Computed values

compound; symmetry; system; method; remark; result; experimental value
monoclinic BaZn2F6; C2/m; -; DFT (r2SCAN); -; "C11 74.6 GPa; C12 36.2 GPa; C13 50.0 GPa; C22 94.0 GPa; C23 37.7 GPa; C33 103 GPa"; -
Yb(OH)3; R-3; -; DFT (r2SCAN); -; "magnitude of the Yb spin magnetic moment with spin-orbit coupling 0.87 Bohr magnetons; net spin moment with SOC 0.92 μB per formula unit"; -
orthorhombic K2ZrO3; Cmmm; -; DFT-PBEsol; -; mean atomic volume 15.7 Å^3/atom; K2ZrO3 (Pnma): volume 18.20 Å³/atom (diffraction)
orthorhombic SrYAgTeSe2; Cmcm; -; hybrid DFT (HSE06); -; "high-frequency dielectric constant 6.52; index of refraction (n) 2.55; birefringence 0.160; R (below E_g) 0.191; electronic contribution to the polarizability 25.7 Å³ per formula unit"; -
tetragonal BaRhIrSn2(100) slab; P4/nmm; 9.2 Å slab; DFT (LDA); doubtful: it includes the strain energy of another functional's geometry; surface formation energy 1.05 J/m²; -
tetragonal La5Al2Sn; I4/mcm; -; DFT (r2SCAN); -; "EFG tensor eigenvalue V_zz for Sn -4.53 ×10²¹ V/m²; Sn-site field-gradient asymmetry parameter 0.00"; -
orthorhombic FeAu3; Pmmn; -; DFT (r2SCAN); -; "near-Fermi-level density of states (DOS, window half-width ≈ 0.2 eV) 0.452 states/eV per atom; electron spin polarization in an energy window around E_F -37.30 %; Hill shear modulus 30.79 GPa; E_VRH 86.54 GPa; maximum atom-resolved spin moment 3.451 Bohr magnetons; isotropic Poisson ratio (VRH) 0.405"; FeAu3 (alloy, Fm-3m): ordered moment 3 μB (for Fe, SQUID magnetometry)
monoclinic FrCl4F; C2/m; -; hybrid DFT (HSE06); -; calculated E_gap 3.83 eV; -
monoclinic PdHfSe2; P2_1/c; -; hybrid DFT (HSE06); -; "calculated min. direct gap 0.94 eV; bandgap calculated with spin–orbit coupling (SOC) 0.92 eV; calculated min. direct gap (incl. SOC) 0.92 eV"; -
AgInS2(110) [I-42d]/ZnSiAs2(110) [I-42d] heterointerface; -; -; r2SCAN+rVV10 with HSE06 band edges; not checked against measurements; "hole barrier from AgInS2 into ZnSiAs2 -0.84 eV; electron barrier from ZnSiAs2 into AgInS2 -1.08 eV"; -
orthorhombic Pd3Ag2Al; Cmmm; -; DFT (r2SCAN); -; "EFG tensor eigenvalue V_zz for Al -0.68 ×10²¹ V/m²; Al-site field-gradient asymmetry parameter 0.05; Al quadrupolar coupling magnitude 2.39 MHz; highest nuclear quadrupole resonance frequency of aluminum 0.718 MHz"; -
tetragonal ordered Co2Ge0.5Si0.5; P4/mmm; lattice fixed to that of Pt4GeSi; MACE-MPA-0 (machine-learned potential); without LO-TO splitting; highest optical phonon frequency at Γ 243 cm⁻¹; -
Ca2Ir3GaGe4; P-4m2; -; DFT (r2SCAN); -; "ε″ (interband, 0.5 eV) 80; ε″ (interband, 0.75 eV) 45; ε″ (interband, 1 eV) 37; ε″ (interband, 1.25 eV) 27; ε″ (interband, 1.5 eV) 21; ε″ (interband, 2 eV) 11"; -
monoclinic Ge2OF4; Cc; -; r2SCAN+rVV10; -; "hole mass 5° off [10−1] 4.0 mₑ; hole mass 7° off [101] 6.0 mₑ"; -
orthorhombic Cs2MnTe2; Ibam; -; r2SCAN + SOC; -; "magnetocrystalline anisotropy constant 0.045 MJ/m³; MCA energy 0.060 meV per magnetic atom"; -
trigonal FeC6Sn2N6; P-3; nanosheet, number of layers: 2; revTPSS; -; calculated smallest direct gap 3.814 eV; -
tetragonal CrMnPd4Ga2; P4/mmm; -; DFT (r2SCAN); -; "EFG tensor eigenvalue V_zz for Cr -2.39 ×10²¹ V/m²; Cr-site field-gradient asymmetry parameter 0.00; Cr quadrupolar coupling magnitude 8.66 MHz; highest nuclear quadrupole resonance frequency of chromium 4.33 MHz; EFG tensor eigenvalue V_zz for Mn -1.00 ×10²¹ V/m²; Mn-site field-gradient asymmetry parameter 0.00"; -
orthorhombic SrZnOSe; P2_12_12_1; -; DFT (r2SCAN); -; ΔE(VB1–VB2) 0.01 eV; -
orthorhombic Zr2CoAs; Amm2; -; DFT (r2SCAN); -; "Zr 4d orbital occupancy per atom 3.1; occupied Zr 4d band center relative to the Fermi level -2.33 eV; Co 3d orbital occupancy per atom 7.7; occupied Co 3d band center relative to the Fermi level -2.40 eV; As 4s orbital occupancy per atom 1.5; occupied As 4s band center relative to the Fermi level -12.27 eV"; -
monoclinic Tl3LaPu2S6; C2/m; -; r2SCAN+rVV10; -; magnetic moment 0.00 μB/atom; -
tetragonal BaY2MnS5; I4/mcm; -; DFT (r2SCAN); -; "Mn–S nearest-neighbor distance 2.33 Å; Y–S nearest-neighbor distance 2.70 Å; Ba–S nearest-neighbor distance 3.37 Å"; -
tetragonal ScRuSn2; I4/mmm; -; DFT (r2SCAN); -; "Sn 5p orbital occupancy per atom 2.6; occupied Sn 5p band center relative to the Fermi level -3.35 eV"; -
Ti2CrZn; P4/mmm; -; DFT (r2SCAN); -; "unit-cell edge length a 3.086 Å; c 6.140 Å"; -
orthorhombic Zr3NiN; Cmcm; -; DFT (r2SCAN); -; "ω_p 3.3 eV; rms electron speed at E_F 0.38 ×10⁶ m/s; N(E_F) for both spins 0.45 per eV per atom; electron-phonon coupling strength 0.32; transport e-ph coupling strength (λ_tr) 0.34; λ_tr-weighted median phonon energy 20 meV"; -